Co(0001) deposited on Sr2TiO4(001)
functional: r2SCAN+rVV10
remark: this method failed a lab check: a work of adhesion's change between two substrates
ideal work of separation: 1.13 J/m^2
interfacial work of adhesion (bounded above by 2γ of the metal): 1.13 J/m^2
contact angle (CA): 124 °

Fe5Ni7 (P4/mmm)
functional: the RPA on the volume (on r2SCAN's orbitals)
V0 (RPA): 11.39 Å3/atom

MnSeF (P3m1)
functional: rVV10
K0: 37 GPa

Ba3GeO5 (P-43m)
functional: r2SCAN
effective mass of electrons: 0.41 m_0

Sc4ZrRu (P4/mmm)
functional: r2SCAN
K0: 74 GPa

La6RuRhIn2 (R-3)
functional: r2SCAN
remark: metallic, and in good metals electrons carry most of the heat
P-wave velocity VP: 3.29 km s⁻¹
shear-wave speed cs: 1.53 km s⁻¹
Debye velocity: 1.72 km s⁻¹
Debye characteristic temperature: 161 K
glass limit of κ_lat: 0.35 W/m·K

In4Sn3O12 (P-1)
functional: r2SCAN
effective mass of holes at 8° to the bc-plane normal: 6.2 m_0
effective mass of holes at 4° to the c-axis: 10 m_0
hole effective mass at 12° from the b axis: 21 m_0

RbKLiAs (R3m)
functional: r2SCAN with spin–orbit coupling
VB spin splitting: 0.00 meV
CB spin splitting: 0.00 meV
linear spin-splitting coefficient of the conduction band: 0.09 eV Å

CrB-type CaSi (Cmcm)
functional: r2SCAN
volume per atom: 24 Å3/atom
experiment: volume = 24.22 Å³/atom (diffraction)

Zr3As2P (P-3m1)
functional: r2SCAN
interband ε2 averaged over 800–2500 nm: 24

Pb3Ni2O5 (Cmmm)
functional: BEEF-vdW
total magnetic moment per atom: 0.1 μ_B/atom

Ti2CuAu (P4mm)
functional: r2SCAN
plasma frequency: 3.94 eV
Fermi-surface rms average of vF: 4.24 ×10⁵ m/s
λ × ρ0: 13.9 ×10⁻¹⁶ Ω m²
smallest intraband plasma frequency: 3.10 eV
largest principal plasma frequency: 4.29 eV
resistivity × MFP along the best axis: 11.5 ×10⁻¹⁶ Ω m²